Benchmark for B1 HfN

### C44
| source | value | notes |
|---|---|---|
| rev-vdW-DF2 | 116.9 GPa | calculated |
| B3LYP | 120 GPa | calculated |
| DFT (LDA) | 128 GPa | calculated |
| DFT (r2SCAN) | 127.4 GPa | calculated |
| WC | 124.2 GPa | calculated |
| optB88-vdW | 113 GPa | calculated |
| rVV10 | 106 GPa | calculated |
| CHGNet 0.3.0 (machine-learned potential) | 38.22 GPa | calculated |
| SevenNet-l3i5 (machine-learned potential) | 91.47 GPa | calculated |
| optB86b-vdW | 115 GPa | calculated |
| PET-OMat-S (machine-learned potential) | 103.2 GPa | calculated |
| hybrid DFT (HSE06) | 129.8 GPa | calculated |
| PBE0 | 129 GPa | calculated |
| r2SCAN0 | 136 GPa | calculated |
| lab | 150 GPa | 295 K, neutron scattering |

### C12
| source | value | notes |
|---|---|---|
| DFT (LDA) | 117 GPa | calculated |
| DFT (PBEsol) | 112.3 GPa | calculated |
| optB88-vdW | 112.9 GPa | calculated |
| rev-vdW-DF2 | 109.9 GPa | calculated |
| RPBE | 109.4 GPa | calculated |
| rVV10 | 114 GPa | calculated |
| hybrid DFT (HSE06) | 121.2 GPa | calculated |
| DFT (r2SCAN) | 122.2 GPa | calculated |
| PBE0 | 122 GPa | calculated |
| SCAN | 120.2 GPa | calculated |
| vdW-DF-cx | 116.9 GPa | calculated |
| MS2 | 118 GPa | calculated |
| DFT (PBE) | 111.3 GPa | calculated |
| SevenNet-0 (machine-learned potential) | 175.7 GPa | calculated |
| lab | 119 GPa | rock salt |

### Formation energy
| source | value | notes |
|---|---|---|
| WC | -2.144 eV/atom | calculated |
| MS2 | -1.849 eV/atom | calculated |
| SOGGA11 | -1.862 eV/atom | calculated |
| r2SCAN, corrected for spin-orbit coupling | -1.873 eV/atom | calculated |
| DFT (LDA) | -2.191 eV/atom | calculated |
| MACE-MPA-0 (a learned potential that was trained on PBE), at its own relaxed structure and not DFT's | -1.759 eV/atom | calculated |
| r2SCAN+rVV10, corrected for spin-orbit coupling | -1.965 eV/atom | calculated |
| RPBE+SOC | -1.459 eV/atom | calculated |
| PBE0 | -1.738 eV/atom | calculated |
| AM05 | -1.838 eV/atom | calculated |
| DFT (PBEsol) | -1.952 eV/atom | calculated |
| PET-MAD (a learned potential that was trained on r2SCAN), at its own relaxed structure and not DFT's | -1.877 eV/atom | calculated |
| RPBE | -1.532 eV/atom | calculated |
| DFT (PBE) | -1.726 eV/atom | calculated |
| lab | -88.2 kcal/mol, or -1.91 eV/atom | formation enthalpy, B1, 298 K |

### Entropy at 300 K
| source | value | notes |
|---|---|---|
| PET-OMAD-S (machine-learned potential) | 44.52 J/(K mol HfN) | calculated |
| DFT (r2SCAN) | 45.76 J/(K mol HfN) | calculated |
| DFT (PBE) | 46.14 J/(K mol HfN) | calculated |
| DFT (PBEsol) | 44.14 J/(K mol HfN) | calculated |
| lab | 45.2 J/(mol K) | standard entropy, cubic, 298 K |
| lab | 45.66 J/(mol K) | standard entropy, 298 K |
| lab | 45 J/(mol K) | standard entropy, 298 K |

### Debye temperature
| source | value | notes |
|---|---|---|
| r2SCAN+rVV10 | 513.3 K | calculated |
| PBE+SOC | 491.1 K | calculated |
| PET-OMAD-S (machine-learned potential) | 495.1 K | calculated |
| r2SCAN+D4 | 503 K | calculated |
| HSEsol | 524 K | calculated |
| PET-MAD-S 1.6 (machine-learned potential) | 450 K | calculated |
| PBE0 | 512 K | calculated |
| vdW-DF2 | 447 K | calculated |
| DFT (r2SCAN) | 510 K | calculated |
| hybrid DFT (HSE06) | 512 K | calculated |
| r2SCAN+SOC | 505.7 K | calculated |
| AM05 | 510 K | calculated |
| r2SCAN+D3 | 504 K | calculated |
| DFT (PBE) | 494.1 K | calculated |
| lab | 291 K | NaCl type, 298 K, diffraction, X-ray Debye-Waller factors |

### Superconducting temperature
| source | value | notes |
|---|---|---|
| PBEsol with spin–orbit coupling, by Allen and Dynes formula | 8.8 K | calculated |
| anisotropic Eliashberg theory in PBEsol | 7.7 K | calculated |
| Eliashberg theory (on r2SCAN's linear response, with PBEsol's spin-orbit correction), by isotropic Eliashberg theory | 13.3 K | calculated |
| PBEsol with spin–orbit coupling | 7.3 K | calculated |
| PBEsol with spin–orbit coupling, by McMillan's formula | 8.4 K | calculated |
| isotropic Eliashberg theory in PBEsol | 7.2 K | calculated |
| isotropic Eliashberg theory in r2SCAN | 13.1 K | calculated |
| anisotropic Eliashberg theory in r2SCAN | 13.8 K | calculated |
| DFT (r2SCAN) | 13 K | calculated |
| r2SCAN, by McMillan's formula | 14 K | calculated |
| r2SCAN, by Allen and Dynes formula | 15 K | calculated |
| lab | 8.4 K | NaCl type |

### Lattice constant a
| source | value | notes |
|---|---|---|
| MS2 | 4.505 Å | calculated |
| DFT (PBEsol) | 4.497 Å | calculated |
| DFT (PBE) | 4.544 Å | calculated |
| DFT (LDA) | 4.464 Å | calculated |
| rVV10 | 4.581 Å | calculated |
| DFT (r2SCAN) | 4.519 Å | calculated |
| optB88-vdW | 4.542 Å | calculated |
| r2SCAN+rVV10 | 4.515 Å | calculated |
| BEEF-vdW | 4.55 Å | calculated |
| PBE+D3 | 4.517 Å | calculated |
| r2SCAN-L | 4.538 Å | calculated |
| hybrid DFT (HSE06) | 4.51 Å | calculated |
| PBE0 | 4.52 Å | calculated |
| revTPSS | 4.522 Å | calculated |
| lab | 4.51 Å | cubic, powder |
| lab | 4.52 Å | fcc |
| lab | 4.53 Å | cF8, powder, made by milling Hf in nitrogen |

### Cohesive energy
| source | value | notes |
|---|---|---|
| RPA, on the r2SCAN structure | 7.33 eV/atom | calculated |
| r2SCAN+rVV10 | 7.71 eV/atom | calculated |
| DFT (PBE) | 7.5 eV/atom | calculated |
| DFT (r2SCAN) | 7.45 eV/atom | calculated |
| the RPA on formation and cohesion (on r2SCAN's orbitals) | 7.33 eV/atom | calculated |
| lab | 8.03 eV per atom | NaCl type |
| lab | 7.99 eV per atom | NaCl type |
| lab | 371 kcal/mol, or 8.04 eV per atom | - |
| lab | 7.57 eV per atom | cubic, atomization energy from thermochemical data at 298 K |

### Volume
| source | value | notes |
|---|---|---|
| HSE03 | 11.56 Å³/atom | calculated |
| optB88-vdW | 11.63 Å³/atom | calculated |
| RPBE+SOC | 11.95 Å³/atom | calculated |
| PBE0 | 11.55 Å³/atom | calculated |
| DFT (PBE) | 11.72 Å³/atom | calculated |
| OFR2 | 11.38 Å³/atom | calculated |
| DFT (r2SCAN) | 11.58 Å³/atom | calculated |
| BLYP | 12.12 Å³/atom | calculated |
| SevenNet-0 (machine-learned potential) | 11.68 Å³/atom | calculated |
| DFT (PBEsol) | 11.37 Å³/atom | calculated |
| r2SCANh | 11.54 Å³/atom | calculated |
| DFT (LDA) | 11.13 Å³/atom | calculated |
| TM | 11.44 Å³/atom | calculated |
| PBE+SOC | 11.66 Å³/atom | calculated |
| lab | 11.53 Å³/atom | diffraction |

### Density
| source | value | notes |
|---|---|---|
| DFT (PBE) | 13.63 g/cm³ | calculated |
| DFT (LDA) | 14.37 g/cm³ | calculated |
| DFT (r2SCAN) | 13.8 g/cm³ | calculated |
| r2SCAN+rVV10 | 13.89 g/cm³ | calculated |
| revTPSS | 13.83 g/cm³ | calculated |
| DFT (PBEsol) | 14.02 g/cm³ | calculated |
| r2SCANh | 13.85 g/cm³ | calculated |
| lab | 13.8 g/cm³ | - |
| lab | 14 g/cm³ | - |